Calculated properties

[r2SCAN+U] lithium cobalt fluoride LiCoF4 (space group Cmmm, No. 65), nonmagnetic calculation: volume = 9.9 A^3/atom; vs measured: LiCoF4 (P21/c): volume = 10.61 Å³/atom (diffraction)
[r2SCAN] LiNi2SbO6 (space group R3, No. 146): volume = 9.9 A^3/atom
[PET-OMAD-S (machine-learned potential)] fluorite-type BaF2: volume = 19.5 A^3/atom; vs measured: volume = 19.86 Å³/atom (diffraction)
[r2SCAN] nickel hydride Ni9H (space group I4/mmm, No. 139): volume = 9.7 A^3/atom